First-principles data

- LiFe2F7 (C2/c), transition: Néel: r2SCAN+U fit to orders, mean field MFA antiferromagnetic transition temperature T_N by energy-mapping analysis 487 K
- TiReSi (P-62m), neutral Si vacancy (V_Si) (6-fold site), cell size N_atoms = 27: r²SCAN mean outward displacement of first-shell atoms from the defect site -0.073 angstrom, largest displacement of a host atom 0.165 angstrom
- NaTl3 (Pm-3m): r²SCAN average volume per atom 28.0 Å³ per atom
- tausonite (SrTiO3): GGA-PBE heat of formation -3.14 eV atom⁻¹; vs expt.: formation enthalpy -398.9 kcal/mol
- Y2PS (R-3m): r²SCAN heat of formation -2.14 eV atom⁻¹
- Pr2O3 (P-4m2): r2SCAN, of the electrons alone, at long wavelengths optical index n 2.045, linear birefringence 0.132
- W4CoOs (I422), (211) surface, no spin: r²SCAN surface energy σ 3.06 J m-2
- akimotoite (MgSiO3) (R-3): rSCAN (remark: doubtful: it includes the strain energy of another functional's geometry) heat of formation -3.03 eV atom⁻¹; vs expt.: formation enthalpy -3.0875 eV/atom (ilmenite, 298 K)
- Ru2GaAl2 (I4mm): r²SCAN average volume per atom 13.6 Å³ per atom
- melilite-type La2Be2GeO7: r²SCAN average volume per atom 12.2 Å³ per atom; vs expt.: volume 12.26 Å³/atom (diffraction)
- Ba2PN3 (Cmcm): r²SCAN (remark: without LO-TO splitting) ω_max(Γ) 952 cm⁻¹
- LaSn (Cmcm): r²SCAN heat of formation -0.91 eV atom⁻¹
- BiSbSeTe2 (C2/m), sheet, 3 layers: PBE+D3(BJ) cleavage energy 0.42 J m-2
- AgCuSn2 (P-3m1): r²SCAN heat of formation 0.05 eV atom⁻¹
- NiPtGe2O6 (Cmmm): r2SCAN+U K_0 208 GPa
- TiRu2Ga (P4/mmm): GGA-PBEsol average volume per atom 13.7 Å³ per atom
- LaMg2 (Fd-3m), cell parameters taken from LaAl2: GGA-PBEsol room-temperature resistivity 40.5 μΩ·cm
- LaIrSi3 (I4mm): r²SCAN heat of formation -0.89 eV atom⁻¹
- Sc2GaN3 (I4/mmm), cell parameters taken from Sc2AlN3: optB88-vdW calculated band-gap energy 0.45 eV
- WTe2O7 (Pmn21): r2SCAN+D4 calculated band-gap energy 3.50 eV
- Li2Ag3Ni2F10 (I4/mmm): r2SCAN+U ρ 5.08 g cm⁻³, energy above the lowest-energy combination of other phases 63 meV/atom
- RbAsO2 (I-4): HSE06 calculated band-gap energy 4.62 eV
- Hf2FeTe (P63/mmc): r²SCAN heat of formation -0.23 eV atom⁻¹
- CuScSeS (P3m1): r²SCAN low-frequency dielectric constant 18.3
- LiLa2TaO6 (P21/c): r²SCAN net magnetic moment μ 0.00 μB/atom
- H2Hg2SiO5 (Imm2): r²SCAN ρ 5.891 g cm⁻³, average nearest-neighbour interatomic distance 1.510 angstrom, cell length a 8.478 angstrom, b-axis length 12.37 angstrom, lattice parameter c 5.498 angstrom, mean distance d_avg of the 4 nearest atoms from the Hg site 2.240 angstrom
- Ta11W3Pt2Se2 (P4mm): r2SCAN+rVV10 net magnetic moment μ 0.00 μB/atom
- rutile GeO2 (P42/mnm): GGA-PBEsol average volume per atom 9.4 Å³ per atom; vs expt.: volume 9.26 Å³/atom (diffraction)
- TlPb3S3F (P3m1): r2SCAN+rVV10 ρ 7.80 g cm⁻³, cohesive energy E_c 3.67 eV atom⁻¹
- Mg2SbI (R-3m): HSE06 calculated direct gap E_g^dir 2.41 eV
- KSm2CuSe4 (Cmcm): r²SCAN ρ 5.59 g cm⁻³, energy above the lowest-energy combination of other phases -19 meV/atom
- inverse perovskite Ba3PbO (Pm-3m): LAK average volume per atom 34.7 Å³ per atom; vs expt.: volume 32.54 Å³/atom (diffraction)